| Formula | Symmetry | Theory | Remark | Result | experiment |
|---|---|---|---|---|---|
| B5 O12 Sc3 | Pmna | DFT (r2SCAN) | - | bandgap pressure coefficient αP 5.1 meV/GPa; calculated change in band gap per unit volumetric strain -1.08 eV; calculated slope of the minimum direct gap vs. ln(V/V0) -1.20 eV; bulk modulus under hydrostatic loading 211 GPa | - |
| Pr2HfS5 | Pnma | DFT (r2SCAN) | 4f levels left out | bandgap pressure coefficient αP -6.1 meV/GPa; calculated change in band gap per unit volumetric strain 0.48 eV; calculated slope of the minimum direct gap vs. ln(V/V0) 0.48 eV; bulk modulus under hydrostatic loading 79.2 GPa | - |
| langasite-type Ba₃Ga₂Ge₄O₁₄ | - | DFT (r2SCAN) | - | bandgap pressure coefficient αP 45.5 meV/GPa; calculated change in band gap per unit volumetric strain -5.05 eV; calculated slope of the minimum direct gap vs. ln(V/V0) -5.00 eV; bulk modulus under hydrostatic loading 111 GPa | - |
| C6 Co1 Dy1 N6 | P6₃/mmc | DFT (r2SCAN) | 4f levels left out | bandgap pressure coefficient αP 20.3 meV/GPa; calculated change in band gap per unit volumetric strain -1.15 eV; bulk modulus under hydrostatic loading 56.5 GPa | - |
| C₁₉H₂₄N₄O₂ | P1 | r²SCAN+rVV10 | - | bandgap pressure coefficient αP -80.4 meV/GPa; calculated change in band gap per unit volumetric strain 1.05 eV; calculated slope of the minimum direct gap vs. ln(V/V0) 1.07 eV; bulk modulus under hydrostatic loading 13.0 GPa | - |
| Mg30CoAlO32 | P4/mmm | r²SCAN+U | - | bandgap pressure coefficient αP 45.6 meV/GPa; calculated change in band gap per unit volumetric strain -7.66 eV; bulk modulus under hydrostatic loading 168 GPa | - |
| Cl1 H2 O2 Tm1 | P2₁/m | r²SCAN+rVV10 | 4f levels left out | bandgap pressure coefficient αP 0.5 meV/GPa; calculated change in band gap per unit volumetric strain -0.03 eV; calculated slope of the minimum direct gap vs. ln(V/V0) -0.03 eV; bulk modulus under hydrostatic loading 60.6 GPa | - |
| Pa1 Pt1 Rb1 S3 | Cmcm | r²SCAN+rVV10 | - | bandgap pressure coefficient αP 9.5 meV/GPa; calculated change in band gap per unit volumetric strain -0.40 eV; calculated slope of the minimum direct gap vs. ln(V/V0) -0.17 eV; bulk modulus under hydrostatic loading 42.0 GPa | - |
| B6 Ba2 H4 O13 | P2₁ | DFT (r2SCAN) | - | bandgap pressure coefficient αP 98.9 meV/GPa; calculated change in band gap per unit volumetric strain -6.41 eV; calculated slope of the minimum direct gap vs. ln(V/V0) -6.41 eV; bulk modulus under hydrostatic loading 64.8 GPa | - |
| orthorhombic Ag₂CrO₄ | - | DFT (r2SCAN) | - | bandgap pressure coefficient αP -38.5 meV/GPa; calculated change in band gap per unit volumetric strain 2.50 eV; calculated slope of the minimum direct gap vs. ln(V/V0) 1.58 eV; bulk modulus under hydrostatic loading 64.9 GPa | bulk modulus = 52 GPa (powder, 295 K, X-ray diffraction in a diamond-anvil cell to 3.5 GPa) |
| Bi1 In1 O3 | Pna2₁ | DFT (r2SCAN) | - | bandgap pressure coefficient αP -5.6 meV/GPa; calculated change in band gap per unit volumetric strain 0.54 eV; bulk modulus under hydrostatic loading 98.2 GPa | - |
| O2 S1 Sc2 | P3̄m1 | DFT (r2SCAN) | - | bandgap pressure coefficient αP 17.1 meV/GPa; calculated change in band gap per unit volumetric strain -2.55 eV; calculated slope of the minimum direct gap vs. ln(V/V0) -2.20 eV; bulk modulus under hydrostatic loading 149 GPa | - |